Calculated properties

Task: estimate the GGA-PBEsol result for Cl6 Hf1 K1 Rb1 (space group I-4, tetragonal).
Answer: elastic constant C33 16.06 GPa, elastic constant C44 3.60 GPa, Poisson's ratio (Hill average) 0.322, longitudinal speed of sound in a polycrystal 2.228 km/s, transverse speed of sound in a polycrystal 1.141 km/s and elastic Debye temperature 124.8 K

Task: estimate the HSE result for Ba2 Na1 P2 Rb1 (space group P-4m2, tetragonal).
Answer: elastic constant C33 51.42 GPa, elastic constant C44 6.11 GPa, Poisson's ratio (Hill average) 0.328, longitudinal speed of sound in a polycrystal 3.442 km/s, transverse speed of sound in a polycrystal 1.742 km/s and elastic Debye temperature 176.3 K

Q: What does OFR2 give for V₂AlC MAX phase (space group P6₃/mmc, hexagonal)?
A: The elastic constant C33 is 344 GPa, the elastic constant C44 is 157 GPa and the elastic constant C66 is 131 GPa.

Task: estimate the GGA-PBEsol result for Nb2 Sb3 Si1 (space group P-4m2, tetragonal).
Answer: elastic constant C33 252.1 GPa, elastic constant C44 67.32 GPa, Drude plasma energy (mean over directions) 2.887 eV, Drude plasma energy (in the basal plane) 3.099 eV, Drude plasma energy (along c) 2.408 eV and resistivity times mean free path, ρλ (mean over directions) 28.26 10⁻¹⁶ Ω m²

Task: estimate the rVV10 result for C2 F6 O6 Se2 Zn1 (space group R-3, rhombohedral).
Answer: elastic constant C33 32.37 GPa, elastic constant C44 6.96 GPa, highest zone-centre vibration of the computed cell 1100 cm⁻¹ and Poisson's ratio (Hill average) 0.247

Q: What does LDA give for Ag2 Mg1 Sn1 (space group P4/mmm, tetragonal)?
A: The elastic constant C33 is 122.3 GPa, the elastic constant C44 is 29.23 GPa, the Poisson's ratio (Hill average) is 0.370, the longitudinal speed of sound in a polycrystal is 3.918 km/s, the transverse speed of sound in a polycrystal is 1.778 km/s and the elastic Debye temperature is 226.2 K.

Q: What does r²SCAN give for B8 AlP?
A: The elastic constant C33 is 226.6 GPa, the elastic constant C44 is 41.42 GPa, the Poisson's ratio (Hill average) is 0.290, the longitudinal speed of sound in a polycrystal is 7.900 km/s, the transverse speed of sound in a polycrystal is 4.293 km/s and the elastic Debye temperature is 566.0 K.
In the lab, AlP (F-43m) shows a Debye temperature of 687 K (300 K).

Q: What does GGA-PBEsol give for F2 Li2 S1 Se1 Sr2 (space group P4mm, tetragonal)?
A: The elastic constant C33 is 72.75 GPa, the elastic constant C44 is 35.72 GPa, the Poisson's ratio (Hill average) is 0.240, the longitudinal speed of sound in a polycrystal is 4.908 km/s, the transverse speed of sound in a polycrystal is 2.872 km/s and the elastic Debye temperature is 363.2 K.

Q: What does HSEsol give for rutile ZnF₂?
A: The elastic constant C33 is 215 GPa, the elastic constant C44 is 39.5 GPa and the elastic constant C66 is 89.2 GPa.
As measured, it has a C33 of 192.2 GPa, a C44 of 39.5 GPa and a C66 of 80.7 GPa.

Task: estimate the rVV10 result for S2 Se2 Ti1 W1 (space group P-3m1, trigonal).
Answer: elastic constant C33 55.28 GPa, elastic constant C44 8.30 GPa and Poisson's ratio (Hill average) 0.282

Q: What does revPBE+D3 give for Ba2YCu4O8 (space group Cmmm)?
A: The elastic constant C33 is 182 GPa, the elastic constant C44 is 10.5 GPa and the elastic constant C66 is 52.1 GPa.

Task: estimate the GGA-PBEsol result for MgYCu3Ag (space group R3m).
Answer: elastic constant C33 169.0 GPa, elastic constant C44 41.88 GPa, Poisson's ratio (Hill average) 0.306, longitudinal speed of sound in a polycrystal 4.805 km/s, transverse speed of sound in a polycrystal 2.542 km/s and elastic Debye temperature 334.6 K

Task: estimate the GGA-PBEsol result for Ag1 Hf1 V1 (space group P4/nmm, tetragonal).
Answer: elastic constant C33 166.8 GPa, elastic constant C44 34.53 GPa, Poisson's ratio (Hill average) 0.385, longitudinal speed of sound in a polycrystal 4.171 km/s, transverse speed of sound in a polycrystal 1.803 km/s and elastic Debye temperature 236.6 K

Task: estimate the GGA-PBEsol result for Ge2 Hf2 Zr1 (space group P4/mbm, tetragonal).
Answer: elastic constant C33 206.7 GPa, elastic constant C44 104.7 GPa, Poisson's ratio (Hill average) 0.233, longitudinal speed of sound in a polycrystal 4.945 km/s, transverse speed of sound in a polycrystal 2.919 km/s and elastic Debye temperature 363.9 K